DFT results

DFT-r2SCAN predicts that AsBePSi [Cc] has a modulus of rigidity (G) of 70 GPa and an elastic modulus (E) of 167 GPa. DFT-r2SCAN gives ScFeCo2Sb2 [Pmn21] a DOS at E<sub>F</sub> with SOC of 0.28 per eV per atom. DFT-HSE06 predicts that SrAu2(SO4)4 [Fddd] has a calculated band gap E<sub>g</sub> of 3.50 eV. DFT-r2SCAN gives Ge<sub>2</sub>In<sub>2</sub>Y<sub>5</sub> [Cmce] an occupation n_4s per Ge atom of 1.4, a centroid of the occupied Ge 4s PDOS (E<sub>F</sub> = 0) of -8.32 eV, an occupation n_4p per Ge atom of 3.1 and a centroid of the occupied Ge 4p PDOS (E<sub>F</sub> = 0) of -2.15 eV. DFT-r2SCAN gives Cl<sub>2</sub>OPa [Pbam] an average volume per atom of 23.4 A^3/atom. HSE06 + spin-orbit coupling gives holes in potassium hexafluorogermanate [P-3m1] (remark: The holes are so heavy that they may hop rather than move in bands, which the calculation assumes) a maximum power factor divided by relaxation time at 300 K of 16 ×10¹⁰ W/(m K² s), a maximum power factor divided by relaxation time at 600 K of 16 ×10¹⁰ W/(m K² s) and a maximum power factor divided by relaxation time at 900 K of 15 ×10¹⁰ W/(m K² s). DFT-HSE06 predicts that BaRh2GaAs [I4mm] has an electronic DOS in a window of about ±0.2 eV centered on the Fermi energy of 0.202 states/eV per atom, a polycrystalline shear modulus in the Voigt-Reuss-Hill approximation of 44.48 GPa, a Young's modulus (Voigt–Reuss–Hill average) of 109.4 GPa, an elastic tensor component C<sub>11</sub> of 161.3 GPa, an elastic tensor component C<sub>12</sub> of 55.95 GPa and an elastic tensor component C<sub>13</sub> of 44.87 GPa. In experiments on Mg2Si (Fm-3m), a = 6.39 Å (fluorite, X-ray powder diffraction). DFT-r2SCAN gives antifluorite magnesium silicide an a of 6.341 Å. r2SCAN+U predicts that the (0 2 1) surface of Mg<sub>3</sub>MnO<sub>4</sub> [Cmmm] has a VBM depth below vacuum of 3.77 eV. DFT-r2SCAN gives InNbPb [Cmcm] (in the unit cell of NbInSn) a mean nearest-neighbor separation of 2.878 Å and an avg. NN distance at the Pb site (12 neighbors) of 3.147 Å. DFT-r2SCAN gives the (0001) surface of Ba3MgSb2O9 [P63/mmc] (ending in half a plane of Mg over BaO3, from the bulk band edges) a surface electron affinity (EA) of 1.04 eV. r2SCAN + spin-orbit coupling predicts that holes in delta-strontium metasilicate has a S (300 K, doping 1e+18 cm⁻³) of 692 μV K⁻¹, a S (300 K, doping 1e+19 cm⁻³) of 494 μV K⁻¹, a S (300 K, doping 1e+20 cm⁻³) of 295 μV K⁻¹ and a S (300 K, doping 1e+21 cm⁻³) of 94 μV K⁻¹. DFT-r2SCAN predicts that Ca<sub>3</sub>Cu<sub>2</sub>P<sub>4</sub>Zn<sub>2</sub> [P-3m1] has a pressure coefficient of the highest-frequency mode of 5.0 cm-1/GPa, a mode Grüneisen parameter of the highest-frequency phonon of 1.17, a lowest Grüneisen parameter among modes from 50 cm-1 upward of 0.34 and a volumetric elastic modulus of 76 GPa. r2SCAN+rVV10 predicts that C5H4MgN2O5 [P21] has an elastic modulus c<sub>46</sub> of -0.6 GPa. r2SCAN+rVV10 gives AuGeTe [P21/c] an occupation n_5d per Au atom of 9.6, a centroid of the occupied Au 5d PDOS (E<sub>F</sub> = 0) of -4.92 eV, an occupation n_4s per Ge atom of 1.7, a centroid of the occupied Ge 4s PDOS (E<sub>F</sub> = 0) of -8.33 eV, an occupation n_4p per Ge atom of 2.5 and a centroid of the occupied Ge 4p PDOS (E<sub>F</sub> = 0) of -3.91 eV. DFT-r2SCAN predicts that Na<sub>2</sub>HPO<sub>4</sub>·H<sub>2</sub>O [P-1] has a bulk modulus K of 44 GPa. DFT-r2SCAN predicts that strontium hafnium sulfide [R3c] has a ΔE<sub>f</sub> of -2.05 eV atom⁻¹. DFT-r2SCAN predicts that Er<sub>3</sub>LaS<sub>6</sub> [P2<sub>1</sub>/m] has a c<sub>V</sub>(298 K) of 0.278 J g⁻¹ K⁻¹. DFT-r2SCAN gives SrIr2In9 [P6/mmm] (remark: metallic, and in good metals electrons carry most of the heat) a Pugh's ductility index (B/G) of 2.20, a v<sub>l</sub> of 3.60 km/s, a S-wave velocity V<sub>S</sub> of 1.92 km/s, a mean sound speed of 2.14 km/s, a θ<sub>Debye</sub> of 219 K and a κ<sub>min</sub> of 0.49 W/mK. Experimentally, HfSi (Pnma) has a volume of 16.97 Å³/atom (diffraction). HISS predicts that FeB-type hafnium monosilicide has an average volume per atom of 16.8 A^3/atom. the Boltzmann equation for a metal (on r2SCAN's electron-phonon coupling, with PBEsol's spin-orbit correction) predicts that Sc4SbTe3 [P-3m1] (spin-orbit: if heavy) has an intrinsic (phonon-limited) resistivity ρ at 300 K of 44.85 μΩ cm, a r2SCAN electron-phonon resistivity at 300 K in the lowest-resistivity direction, including any SOC correction of 37.01 μΩ cm, a maximum-to-minimum directional resistivity ratio from r2SCAN with any spin-orbit coupling correction of 2.10, a r2SCAN electron mean free path at 300 K, including any spin-orbit correction of 5.9 nm, a r2SCAN Drude scattering time τ of electrons at 300 K, including any SOC correction of 14.2 fs and a r2SCAN resistivity of a square wire of width 8 nm at 300 K, including any spin-orbit correction of 54.0 μΩ cm. sX-LDA gives the (1 1 1) surface of L12 Tl<sub>3</sub>Y (5.4-Å-thick slab) (remark: doubtful) an electronic DOS in a window of about ±0.2 eV centered on the Fermi energy of 0.628 states/eV per atom. DFT-PBEsol gives CCdTi<sub>2</sub> [Cm] an electronic DOS in a window of about ±0.4 eV centered on the Fermi energy of 0.680 states/eV per atom and a highest Γ-point phonon frequency of the simulation cell of 674.9 cm-1. DFT-r2SCAN predicts that CaPd9Sn2 [P4/mmm] has a modulus of rigidity (G) of 44.5 GPa, an elastic modulus (E) of 121 GPa, a Poisson's ratio σ of 0.36, a theoretical density of 10.4 g/cm³, a bulk modulus of 141 GPa and a universal anisotropy index A^U of 1.2. PET-OMAD-S (machine-learned potential) gives Ba<sub>3</sub>GaPd<sub>3</sub>Si<sub>2</sub>Zn<sub>3</sub> [Cm] an average volume per atom of 23.1 A^3/atom. DFT-r2SCAN predicts that cubic hafnium(IV) nitride has a zz component of the Hf electric-field-gradient tensor in its principal axis system of 31.6 ×10²¹ V/m², an EFG asymmetry parameter η at the Hf site of 0.00, a magnitude of the Hf quadrupole coupling constant of 2574 MHz, a highest Hf NQR frequency of 552 MHz, a zz component of the N electric-field-gradient tensor in its principal axis system of 0.94 ×10²¹ V/m² and an EFG asymmetry parameter η at the N site of 0.00. DFT-r2SCAN predicts that BaIn<sub>2</sub>Pt<sub>2</sub> [P4/nmm] has a density of states at the Fermi energy of 0.54 per eV per atom. DFT-r2SCAN predicts that Ga<sub>2</sub>Hf<sub>2</sub>Mg [P4/mbm] has an absorption cross section per unit volume of a small sphere in water from 400 to 700 nm of 15 μm²/μm³ and an absorption cross section per unit volume of a small sphere in water from 700 to 1350 nm of 4.0 μm²/μm³. TASK predicts that MnMoNb<sub>6</sub> [Fmmm] has an electronic DOS in a window of about ±0.4 eV centered on the Fermi energy of 0.799 states/eV per atom. r2SCAN+rVV10 predicts that BaBi<sub>2</sub>Mn<sub>2</sub> [I4/mmm] has an elastic modulus c<sub>11</sub> of 77.6 GPa, an elastic modulus c<sub>12</sub> of 15.0 GPa, an elastic modulus c<sub>13</sub> of 28.5 GPa, an elastic modulus c<sub>33</sub> of 58.3 GPa, an elastic modulus c<sub>44</sub> of 16.5 GPa and an elastic modulus c<sub>66</sub> of 19.4 GPa. DFT-r2SCAN predicts that GaSiTi<sub>6</sub> [P-6m2] has a ΔE<sub>f</sub> of -0.42 eV atom⁻¹. DFT-r2SCAN predicts that ordered Hf<sub>0.75</sub>Zr<sub>0.25</sub>Fe [P4/mmm] has a bulk modulus K of 146 GPa.